α-quartz GeO2 (P3121)
functional: r2SCAN
lowest optical vibration at Γ: 121 cm⁻¹
highest vibration at Γ, without the longitudinal shift: 945 cm⁻¹
experimental value: highest zone-centre phonon 960 cm⁻¹ (Raman)

Gd5Y3O12 (gadolinium yttrium oxide) (C2)
functional: r2SCAN
lowest optical vibration at Γ: 83 cm⁻¹

bunsenite (NiO)
functional: r²SCAN+U
lowest optical vibration at Γ: 390 cm⁻¹

BaRuO4 (barium ruthenium oxide) (P21/c)
functional: r2SCAN
lowest optical vibration at Γ: 35 cm⁻¹